LiGa2Ge2 (P3m1)
functional: PBEsol with the coupling to phonons
Sommerfeld coefficient γ: 6.03 mJ/(mol K²)

trigonal La2GeI2 (P-3m1)
functional: r2SCAN+rVV10
theoretical band gap: 0.54 eV

rhombohedral silver zirconium bromide (Ag2ZrBr6) (R-3)
functional: DD-r2SCANH with spin-orbit coupling
theoretical band gap: 3.72 eV

orthorhombic IrPTe (Pmn21)
functional: DFT-HSE06
theoretical least direct gap: 1.84 eV

tetragonal potassium rhodium arsenide (K3RhAs) (P4/nmm)
functional: DFT-PBEsol
density: 2.37 g/cm³
states at Fermi level: 0.59 per eV per atom

hexagonal Hf5GeC4 (P63/mmc)
functional: DFT-PBE
volume: 14.0 Å³/atom

10^17.05 cm⁻³ Zn-doped GaP from growth at 800 °C and anion share 0.7
functional: VASP (PBEsol with hybrid band edges)
log10 of the holes per cm³: 17.02
log10 of the solubility per cm³: 18.99
supersaturation: -0.802 eV

hexagonal CdB2O4 (P63)
functional: a learned potential, on a structure that the potential relaxed and DFT didn't
volume by a learned potential, on a structure that it relaxed and DFT didn't: 8.59 Å³ per atom
formation energy by a learned potential, on a structure that it relaxed and DFT didn't: -2.376 eV per atom
energy above rivals by a learned potential, on a structure that it relaxed and DFT didn't: -7 meV per atom

tetragonal thorium nickel phosphide (ThNiP) (P4/nmm)
functional: DFT-r2SCAN
theoretical band gap: 0.00 eV

wurtzite ZnTe (P63mc)
functional: PET-OMAD-S (machine-learned potential)
bulk modulus: 48 GPa
lab value: ZnTe (F-43m): bulk modulus 51 GPa

1T-LiTiS2 (P-3m1)
functional: vdW-DF3-opt2
energy of formation: -1.55 eV/atom

B2 ZrRu (Pm-3m), +1.5% biaxial strain in the (001) plane
functional: DFT-r2SCAN
resistivity times mean free path, ρλ (along c): 17.98 10⁻¹⁶ Ω m²
energy relative to the unstrained cell: 9.224 meV/atom
mean in-plane stress, positive in tension: 5.695 GPa